DFT results

r2SCAN+rVV10 predicts that Na₂TlPuCl₈ [P2/m] has an electron m* at 2° relative to [101] of 0.62 m_e, an electron effective mass along the b axis of 0.68 m_e and an electron effective mass along [10−1] of 3.0 m_e.
r2SCAN with HSE06 band edges predicts that an oxygen dopant on a nitrogen site in ordered Sc₀.₅Al₀.₅N [Pmc2₁] (Wyckoff 2b, (x, y, z) = (0.5, 0.36, 0.1)) has a zero-phonon line for hole capture in charge state 0 of 3.50 eV, a Franck–Condon shift for hole capture at charge 0 of 0.70 eV, a mean phonon energy ħω for hole capture at q = 0 of 69 meV, a lower-bound Huang-Rhys factor for capture of a hole by the defect with charge 0 of 10.2, a classical hole capture barrier from the configuration coordinate diagram (initial charge 0) of 2.80 eV and a free-to-bound emission peak (radiative hole capture, initial q = 0) of 2.80 eV.
PBE0 gives sodium fluoride [P6₃/mmc] a calculated energy gap of 8.42 eV. Experiment gives NaF (Fm-3m) a band gap of 11.5 eV.
r2SCAN+rVV10 gives Ba2SnTe2F2 [P-4m2] a calculated energy gap of 1.19 eV.
DFT-r2SCAN gives La2MgIr2 [Immm] a 450 nm reflectance of 47 %, a 550 nm reflectance of 44 %, a 633 nm reflectance of 46 % and a 650 nm reflectance of 47 %.
DFT-r2SCAN gives Y₃CuSe₂ [C2/m] a density of states at the Fermi energy of 0.61 per eV per atom.
DFT-r2SCAN predicts that a (2 0 1)-oriented surface of TcP₃ [Pnma] (P termination above P, P and P) has a surface energy σ of 1.63 J m⁻².
DFT-PBEsol gives Ti₃OsIr [I4mm] an E_f of -0.69 eV/atom.